First-principles data

Calculations on negative charge carriers (e⁻) in tetragonal ScRb<sub>2</sub>Si<sub>4</sub>O<sub>10</sub>F (I4/m) with r2SCAN with spin–orbit coupling yield a 600 K Seebeck coefficient when doped to 1e+18 carriers per cubic centimeter of -502 uV/K, a 600 K Seebeck coefficient when doped to 1e+19 carriers per cubic centimeter of -307 uV/K, a 600 K Seebeck coefficient when doped to 1e+20 carriers per cubic centimeter of -137 uV/K and a 600 K Seebeck coefficient when doped to 1e+21 carriers per cubic centimeter of -81 uV/K. With r²SCAN, we obtain for tetragonal Co<sub>8</sub>La<sub>3</sub>SrP<sub>8</sub> (P4/mmm) an average Bader volume per Sr atom of 17.9 Å3, an average Bader volume per La atom of 20.9 Å3, an average Bader volume per Co atom of 11.5 Å3 and an average Bader volume per P atom of 18.6 Å3. Calculations on tetragonal Hg<sub>2</sub>CdBeTe<sub>4</sub> (P-42m) with PET-OMAD-S+D3(BJ) (machine-learned potential) yield a lowest Γ-point phonon frequency excluding acoustic modes (imaginary reported as negative) of 12.48 cm⁻¹, a lattice thermal conductivity (κ<sub>xx</sub> + κ<sub>yy</sub> + κ<sub>zz</sub>)/3 at 300 K of 1.183 W/mK, a lattice thermal conductivity perpendicular to the c axis at 300 K of 1.237 W/mK, a κ<sub>L</sub> along the c axis at 300 K of 1.076 W/mK and a κ<sub>l</sub>,avg (300 K, no isotope scattering) of 1.188 W/mK. With HSEsol, we obtain for L12 Ni3Fe (Pm-3m) an electronic DOS in a window of about ±0.4 eV centered on the Fermi energy of 0.277 states/eV per atom, a spin polarization P close to the Fermi level of -17.00 % and a largest local spin magnetic moment μ<sub>spin</sub> of 3.515 μB. In experiments on it, the ordered moment is 2.97 μB (for Fe, neutron diffraction). With r2SCAN+U, we obtain for tetragonal Cu<sub>2</sub>CeRbF<sub>8</sub> (I422) a formation energy relative to the convex hull of 37 meV per atom and a crystal density of 4.58 g/cm3. Calculations on negative charge carriers (e⁻) in orthorhombic Sn<sub>2</sub>Mg<sub>3</sub>O<sub>7</sub> (Cmc2<sub>1</sub>) with HSE06 with spin–orbit coupling yield a 900 K Seebeck coefficient when doped to 1e+18 carriers per cubic centimeter of -492 uV/K, a 900 K Seebeck coefficient when doped to 1e+19 carriers per cubic centimeter of -297 uV/K and a 900 K Seebeck coefficient when doped to 1e+20 carriers per cubic centimeter of -124 uV/K. Calculations on ZnSiAs<sub>2</sub>(110) deposited on CuAlSe<sub>2</sub>(110) with HSE (remark: not checked against measurements) yield a valence band step from CuAlSe<sub>2</sub> to ZnSiAs<sub>2</sub> of 0.54 eV and a conduction band step from CuAlSe<sub>2</sub> to ZnSiAs<sub>2</sub> of -0.07 eV. Calculations on Pd2Au3 (Cmcm) with r²SCAN yield an average partial charge on palladium by Bader partitioning of 0.09 e and an average partial charge on gold by Bader partitioning of -0.06 e. With HSE, we obtain for monoclinic GaMnTeO<sub>6</sub> (C2/c) a calculated E<sub>g</sub> (direct) of 2.35 eV and a calculated band gap including spin-orbit coupling of 2.20 eV. Calculations on rhombohedral thallium hexafluoroantimonate (TlSbF<sub>6</sub>) (R-3m) with r²SCAN yield a volume per atom of 17 Å³ per atom. Calculations on spinel copper thiochromite with r²SCAN yield a d(log moment)/d(log volume) of 0.61 and a bulk modulus of 97.5 GPa. With r2SCAN+U, we obtain for hexagonal Fe<sub>2</sub>CaBa<sub>3</sub>O<sub>9</sub> (P6<sub>3</sub>/mmc) an average partial charge on barium by Bader partitioning of 1.61 e, an average partial charge on calcium by Bader partitioning of 1.56 e, an average partial charge on iron by Bader partitioning of 1.97 e and an average partial charge on oxygen by Bader partitioning of -1.15 e. Calculations on half-Heusler lithium zinc arsenide with r2SCAN with spin–orbit coupling yield an intrinsic charge-carrier density (n<sub>i</sub>, 600 K) of 1.9e+14 cm⁻³ and an intrinsic charge-carrier density (n<sub>i</sub>, 900 K) of 2e+16 cm⁻³. Calculations on monoclinic WLuSr<sub>2</sub>O<sub>6</sub> (C2/m) with r2SCAN+U yield a calculated E<sub>g</sub> of 1.3 eV. With SevenNet-l3i5 (machine-learned potential), we obtain for cubic AlCo<sub>3</sub> (Fm-3m) (remark: without LO-TO splitting) a highest phonon wavenumber at q = 0 (without LO–TO splitting) of 309 cm⁻¹. With r2SCAN+rVV10, we obtain for triclinic IrPbF<sub>7</sub> (P-1) a nearest-neighbour bond length d(Ir–F) of 1.85 Å and a nearest-neighbour bond length d(Pb–F) of 2.30 Å.